{"compound": "TaTi5Sb2", "space_group": "#115", "method": "DFT-r2SCAN", "ΔE_f [eV/atom]": -0.39}
{"compound": "FeCuO3", "space_group": "#10", "method": "r²SCAN+U", "ΔE_f [eV/atom]": -1.10}
{"compound": "wolframite-type MoMgO4", "method": "r²SCANh", "ΔE_f [eV/atom]": -2.46, "experimental value": "MoMgO4 (C2/m): formation enthalpy = -329.9 kcal/mol (298 K)"}
{"compound": "NaGeF2Br", "space_group": "P21/m", "method": "DFT-r2SCAN", "ΔE_f [eV/atom]": -2.06}
{"compound": "Na5Np3O12", "space_group": "P-62m", "method": "DFT-r2SCAN", "ΔE_f [eV/atom]": -2.62}
{"compound": "V2TaC3", "space_group": "#187", "method": "DFT-HSE06", "remark": "doubtful: it includes the strain energy of another functional's geometry", "ΔE_f [eV/atom]": -0.20}
{"compound": "Ce2O2Se", "space_group": "#164", "method": "DFT-PBEsol", "ΔE_f [eV/atom]": -3.00}
{"compound": "YCu4Zn2", "space_group": "I4/mmm", "method": "r²SCAN+rVV10", "ΔE_f [eV/atom]": -0.23}
{"compound": "ZrSc2Al2", "space_group": "#139", "method": "DFT-r2SCAN", "ΔE_f [eV/atom]": -0.18}
{"compound": "TiAu6Al2", "space_group": "Fmmm", "method": "DFT-r2SCAN", "ΔE_f [eV/atom]": -0.39}
{"compound": "Al3Ti2", "space_group": "#83", "method": "PET-OMat-S (machine-learned potential)", "ΔE_f [eV/atom]": -0.43}
{"compound": "AlGaNa2O4", "space_group": "#82", "method": "DFT-PBEsol", "ΔE_f [eV/atom]": -2.27}
{"compound": "NdPO4", "space_group": "#180", "method": "DFT-r2SCAN", "ΔE_f [eV/atom]": -3.22, "experimental value": "NdPO4 (monazite, P21/c): formation enthalpy = -1965 kJ/mol (powder, 298.15 K, high temperature drop solution calorimetry)"}
{"compound": "V2Te3", "space_group": "#12", "method": "r²SCAN+rVV10", "ΔE_f [eV/atom]": -0.54}
{"compound": "Be2TeSe", "space_group": "#122", "method": "HSE06+D3", "ΔE_f [eV/atom]": -0.67}
{"compound": "CuDyBaTe3", "space_group": "#63", "method": "r²SCAN+rVV10", "ΔE_f [eV/atom]": -1.48}
{"compound": "Ge2Sn2STe3", "space_group": "P4mm", "method": "DFT-r2SCAN", "ΔE_f [eV/atom]": -0.14}
{"compound": "NbRu3Si4", "space_group": "R3", "method": "DFT-r2SCAN", "ΔE_f [eV/atom]": -0.55}
{"compound": "AlCuPtHf", "space_group": "#216", "method": "DFT-r2SCAN", "ΔE_f [eV/atom]": -0.79}
{"compound": "Sn5Cu3Sr2", "space_group": "#72", "method": "DFT-r2SCAN", "ΔE_f [eV/atom]": -0.35}
{"compound": "Mg2Y3Sb3O14", "space_group": "#166", "method": "DFT-r2SCAN", "ΔE_f [eV/atom]": -2.71}
{"compound": "BiAgLi2", "space_group": "#62", "method": "r²SCAN+D4", "ΔE_f [eV/atom]": -0.39}
{"compound": "GaScAl", "space_group": "#194", "method": "DFT-HSE06", "ΔE_f [eV/atom]": -0.37}
{"compound": "Bi2AcLi2K", "space_group": "#164", "method": "DFT-HSE06", "remark": "doubtful: it includes the strain energy of another functional's geometry", "ΔE_f [eV/atom]": -0.83}
{"compound": "ZnHgZr6", "space_group": "#200", "method": "DFT-r2SCAN", "ΔE_f [eV/atom]": -0.17}
{"compound": "rutile FeF2", "method": "BLYP", "ΔE_f [eV/atom]": -2.08, "experimental value": "formation enthalpy = -711.3 kJ/mol (298 K)"}
{"compound": "GaSbO4", "space_group": "#13", "method": "DFT-r2SCAN", "ΔE_f [eV/atom]": -1.84}
{"compound": "Pd3Mn2Ge", "space_group": "#12", "method": "DFT-r2SCAN", "ΔE_f [eV/atom]": -0.45}
{"compound": "ScY3As4", "space_group": "#65", "method": "DFT-r2SCAN", "ΔE_f [eV/atom]": -1.74}
{"compound": "AlFe4Si", "space_group": "#156", "method": "DFT-r2SCAN", "ΔE_f [eV/atom]": -0.15}
{"compound": "C5H9NO", "space_group": "P21/c", "method": "r²SCAN+rVV10", "ΔE_f [eV/atom]": -0.27}
{"compound": "ReGa24B7N32", "space_group": "#1", "method": "DFT-r2SCAN", "ΔE_f [eV/atom]": -0.53}